Calculated properties

We ran HSEsol on RbK2AlP2 in Ibam, no. 72 and found that its volume is 29.5 Å³ per atom.
We ran PET-MAD-S 1.6+D3(BJ) (machine-learned potential) on a two-dimensional crystal of Sb2Te3 in R-3m, no. 166 (3 layers) and found that its cleavage energy is 0.37 J/m².
When PbGe in F-43m, no. 216 (on the lattice of SnGe) is calculated with DFT (PBEsol), the density of states within about 0.2 eV of the Fermi level is 0.127 states/eV per atom.
We ran DFT (r2SCAN) on γ-Y2Si2O7 and found that its magnetic moment is 0.00 μB per atom.
We ran non-SCC DFTB (tight binding) on stishovite (SiO2) in P42/mnm (at 2.5 GPa) and found that its volume is 7.4 Å³ per atom. Measurements on SiO2 (P42/mnm) at ambient pressure find a volume of 7.75 Å³/atom (diffraction).
We ran DFT (PBEsol) on CsCl-type IrAl (-1.5% biaxial strain in the (001) plane, other dimensions held) and found that its density of states within about 0.2 eV of the Fermi level is 0.242 states/eV per atom, its Drude plasma energy (mean over directions) is 4.392 eV, its Drude plasma energy (in the basal plane) is 4.280 eV, its Drude plasma energy (along c) is 4.607 eV, its resistivity times mean free path, ρλ (mean over directions) is 23.43 10⁻¹⁶ Ω m² and its resistivity times mean free path, ρλ (in the basal plane) is 26.28 10⁻¹⁶ Ω m².
When YZn3 in Pnma, no. 62 is calculated with r2SCAN+rVV10, the highest plasma frequency of any direction is 4.26 eV and the difference between the highest and the lowest plasma frequency is 1.03 eV.
We ran DFT (r2SCAN) on Fe2Co2RhIr3 in P-6m2 and found that its density is 14.55 g/cm³, its energy above competing phases is 96 meV/atom, its cohesive energy is 5.73 eV/atom and its states at Fermi level is 0.81 per eV per atom.
When CsVOS2 in Pbcm, no. 57 is calculated with DFT (PBE), the density is 2.85 g/cm³ and the cohesive energy is 4.48 eV/atom.
When Cs2GeO3 in Cmcm, no. 63 is calculated with DFT (r2SCAN), the magnetic moment is 0.00 μB per atom.
When LiBiCl4 in I4_1/a, no. 88 is calculated with r2SCAN, of the electrons alone, at long wavelengths, the birefringence is 0.130 and the refractive index is 2.066.
We ran PBEsol+DMFT at 600 K on Mn3WO6 in R3, no. 146 (double counting: following, kelvin: 600) and found that its magnetic ions' share of the states at the poorer edge of the gap by DMFT, taken as 0 if there is no gap or a wide band sets it is 2 % and its mean lasting moment of the Mn atoms by DMFT is 4.8 μB.